First-principles data

Mg8SnBi2 [C2/m] was studied in r²SCAN, where its V_zz(Sn) equals 8.77 ×10²¹ V/m², its asymmetry parameter of the electric field gradient at Sn equals 0.17, its V_zz(Bi) equals -11.3 ×10²¹ V/m², its asymmetry parameter of the electric field gradient at Bi equals 0.89, its unsigned quadrupole coupling constant (QCC) of Bi equals 115 MHz and its highest nuclear quadrupole resonance frequency of bismuth equals 17.9 MHz.

the potassium thallium telluride KTlTe [Pnma] was studied in r²SCAN+rVV10, where its centroid of the occupied Te 5s PDOS (E_VBM = 0) equals -10.65 eV, its Te 5p orbital occupancy per atom equals 4.7 and its centroid of the occupied Te 5p PDOS (E_VBM = 0) equals -2.00 eV.

SrTeSe2 [P1] was studied in r²SCAN+rVV10, where its distance to the convex hull equals 68 meV atom⁻¹, its cohesion energy equals 3.61 eV per atom, its D_calc equals 5.22 g/cc and its formation energy E_f calculated with spin–orbit coupling (SOC) equals -1.147 eV per atom.

Within r²SCAN + spin-orbit coupling, intermetallic TiCoRuZn [P4mm] is found to have an orbital moment of Ti for c-axis magnetisation of -0.003 μB, an orbital moment of Co for c-axis magnetisation of 0.045 μB, an orbital moment of Ru for c-axis magnetisation of 0.001 μB and an orbital moment per Co atom (M ∥ a) of 0.055 μB.

the scandium zirconium antimonide ScZr₂Sb₂ [P4/mbm] was studied in r²SCAN, where its formation energy from the elements equals -0.8 eV per atom.

melt-quenched amorphous Ni₅₀Mo₃₂W₁₈ (at.%) was studied in r²SCAN (remark: a learned potential made the glass; some cells are partly ordered; this method failed its lab check), where its total thermal conductivity at 300 K equals 6.60 W/mK, its k_e (T = 300 K) equals 5.90 W/mK and its phonon thermal conductivity at 300 K equals 0.70 W/mK.

the silver zinc aluminum oxide AgZn₂AlO₄ [I4̄2m] was studied in PBEsol, where its Voigt–Reuss–Hill shear modulus equals 28.48 GPa, its modulus of elasticity (Hill average) equals 79.95 GPa, its elastic stiffness coefficient c11 equals 174.6 GPa, its elastic stiffness coefficient c12 equals 138.6 GPa and its elastic stiffness coefficient c13 equals 123.1 GPa.

C₁₃H₁₁NNiO₆ [P1̄] was studied in r²SCAN+rVV10, where its V_zz(N) equals -6.94 ×10²¹ V/m², its asymmetry parameter of the electric field gradient at N equals 0.22, its unsigned quadrupole coupling constant (QCC) of N equals 3.43 MHz, its highest nuclear quadrupole resonance frequency of nitrogen equals 2.76 MHz, its V_zz(Ni) equals 0.77 ×10²¹ V/m² and its asymmetry parameter of the electric field gradient at Ni equals 0.73.

Within r²SCAN, scandium(III) selenide (Sc₂Se₃) [Fddd] is found to have a cell length a of 7.734 Å, a b lattice parameter of 10.89 Å, a c of 23.11 Å, a D_calc of 4.462 g/cc, a mean nearest-neighbour distance of 2.693 Å and a minimum first-shell coordination distance d_min of Se of 2.692 Å. As measured, it has a = 7.668, b = 10.846 Å (diffraction cell quoted from ICSD 651804, on the paper's own axes) and a density of 4.55 g/cm³ (Sc2S3 type, orthorhombic, 298 K).

intermetallic ZrGaSn [Cmcm] was studied in r²SCAN, where its ρλ figure of merit along the worst transport axis equals 19.9 ×10⁻¹⁶ Ω m².

Within r²SCAN, intermetallic YVFe₁₀Co [Imm2] is found to have a ρλ figure of merit along the worst transport axis of 21.1 ×10⁻¹⁶ Ω m² and a degree of spin polarization of the current of 59 %.

Cs2FeSe2 [Ibam] was studied in r²SCAN+rVV10, where its distance to the convex hull equals 25 meV atom⁻¹, its cohesion energy equals 3.44 eV per atom and its D_calc equals 4.62 g/cc.

sodium ferrite (NaFeO₂) [Pc] was studied in r²SCAN-L, where its largest on-site spin moment equals 3.603 μB. In experiments on NaFeO2 (β, Pna21), the ordered moment is 4.2 μB (for Fe, 290 K).

Er3CuSiS7 [P63] was studied in HSE06 (remark: 4f levels left out), where its calculated energy gap equals 2.9 eV.

Within r²SCAN, the sodium plutonium oxide Na₅PuO₄ [C2/m] is found to have a distance to the convex hull of 20 meV atom⁻¹, a cohesion energy of 3.94 eV per atom, a D_calc of 4.19 g/cc and a formation energy E_f calculated with spin–orbit coupling (SOC) of -1.958 eV per atom.

Ag₂ZnSiSTe₃ [Cm] (on the lattice of Ag2CdSiSTe3) was studied in PBEsol (remark: without LO-TO splitting), where its highest Γ-point phonon frequency equals 406 cm⁻¹.

Within r²SCAN, Ag4Zn5Ga [P4/mmm] is found to have a V_zz(Ga) of -1.03 ×10²¹ V/m², an asymmetry parameter of the electric field gradient at Ga of 0.00, an unsigned quadrupole coupling constant (QCC) of Ga of 4.25 MHz and a highest nuclear quadrupole resonance frequency of gallium of 2.12 MHz.

Within r²SCAN with HSE06 band edges, N replacing O (NO) in lithium indium molybdenum oxide LiInMo₃O₈ [P3m1] (site 3d at 0.5 0.5 0.32, in the growth that favours it most) is found to have a formation energy with the Fermi level at midgap of 1.15 eV.

NiIrTeO6 [P-31c] (at 600 K) was studied in r²SCAN+U, where its phononic part of the thermal conductivity equals 4.4 W/mK, its isotopically pure lattice thermal conductivity equals 4.5 W/mK, its phonon thermal conductivity for a grain size of 100 nm equals 3.3 W/mK, its lattice heat diffusivity equals 1.3 mm²/s, its C_V equals 3.44 MJ/(m³ K) and its mode-heat-capacity-weighted average anharmonic linewidth as a percentage of frequency equals 3.1.

the titanium tantalum telluride TiTaTe₄ [C2/m] was studied in r²SCAN+rVV10, where its Te 5p orbital occupancy per atom equals 4.3 and its occupied Te 5p band centre relative to E_F equals -3.18 eV.

Within r²SCAN+rVV10, SrAs₂S₄ [P1] is found to have a C24 of 2.3 GPa, a C25 of 1.0 GPa, a C26 of -0.6 GPa, a C34 of 0.3 GPa, a C35 of -1.3 GPa and a C36 of -0.7 GPa.

Within r²SCAN+rVV10 shifted to the HSE06 gap, C₅H₁₂ClNO [P2₁/c] is found to have an energy at which direct absorption first reaches 1 per micrometre of 6.07 eV, a calculated E_onset − E_g of 0.14 eV, an energy at which direct absorption first reaches 10 per micrometre of 6.19 eV, a coefficient of direct absorption for 589 nm light of 0.00 per μm and a theoretical maximum power conversion efficiency of a 0.5 μm thick solar cell from direct absorption of 0.0 %.

Within r²SCAN, the sodium osmium oxide Na₂OsO₄ [P6̄2m] is found to have a m_e* (DOS) of 13 m_0, a CB effective density of states at 300 K of 1.2e+21 per cm³, an energy separation to the next conduction band of 0.00 eV, a m_h of 1.5 m_0, a m_h* (DOS) of 10 m_0 and a valence-band effective DOS at 300 K of 8.3e+20 per cm³.

Within r²SCAN, cotunnite-type calcium hydride [Pnma] (at 600 K) is found to have a κ_lat (a axis) of 5.0 W/mK, a LTC along the b-axis of 5.3 W/mK and a κ_ph ∥ c of 4.8 W/mK.